First-principles data

compound; space group; functional; bulk modulus [GPa]; experimental value
Y5Sc; Amm2; DFT (r2SCAN); 43; -
Hf-Co-Ni-Ga compound Hf3Co2NiGa3; P-62m; DFT (r2SCAN); 160; -
La5RhSe4 (lanthanum rhodium selenide); I4/mmm; r2SCAN+rVV10; 72; -
LaCuW2O8; P-1; DFT (r2SCAN); 94; -
NbSe3 (niobium selenide); P21/m; r2SCAN+rVV10; 54; -
Mg-Bi compound Mg3Bi2; R-3c; r2SCAN+rVV10; 36; Mg3Bi2 (trigonal CaAl2Si2-type, P-3m1): bulk modulus 37 GPa (300 K, equation of state fit to powder XRD)
Fe2Pt9In; P4/mmm; DFT (r2SCAN); 237; -
Ba2AuN; R3m; DFT (PBEsol); 42; -
Sc2RuAu; Fm-3m; DFT (r2SCAN); 137; -
Zr4Ta4SiGe3; Pm; DFT (r2SCAN); 166; -
MnN2S2; P-1; r2SCAN+rVV10; 20; -
Dy2VO5 (dysprosium vanadium oxide); P21/c; r2SCAN+U; 121; -
Ni3Cu7; C2/m; DFT (r2SCAN); 183; -
Ba2ZrSe2S2; I4/mmm; r2SCAN+rVV10; 59; -
Ca-Y-Al compound CaY2Al9; R-3m; DFT (r2SCAN); 77; -
Zr2CoPtCu2Sn2; P-4m2; DFT (r2SCAN); 156; -
CsTaF3 (cesium tantalum fluoride); Pm-3m; GAM; 67; -
CuTlSe2; P-4m2; PET-OMAD-S (machine-learned potential); 56; -
Au-Sn-Pb compound Au2Sn3Pb; Pn-3m; PET-OMat-S (machine-learned potential); 55; -
CaMnSn; P4/nmm; DFT (r2SCAN); 48; -
Bi2(SeO3)2(SeO4); C2/c; r2SCAN+rVV10; 43; -
Ag2CuTaTe4; P-42m; vdW-DF-cx; 30; -
Ir5Ge7 (iridium germanide); I4mm; DFT (r2SCAN); 188; -
pyrite-type GeN2; Pa-3; DFT (r2SCAN); 274; bulk modulus 284 GPa
YScSb (yttrium scandium antimonide); P4/nmm; r2SCAN+rVV10; 76; -
C6H13Cl2NO; P-1; r2SCAN+rVV10; 13; -
Hf-Ni-Zn compound Hf4Ni3Zn; P4/mmm; DFT (r2SCAN); 150; -
Pd-Zn-In compound PdZnIn4; P4/mmm; DFT (r2SCAN); 66; -
Ti-Pd-Zn compound Ti4PdZn; P4/mmm; DFT (r2SCAN); 135; -
Al3GaGeO8; Cm; SevenNet-l3i5 (machine-learned potential); 163; -
face-centered cubic Pt; -; DFT (r2SCAN); 272; bulk modulus 274.1 GPa (single crystal, 300 K, inelastic X-ray scattering)
Sc8P3NS4; R-3m; DFT (r2SCAN); 109; -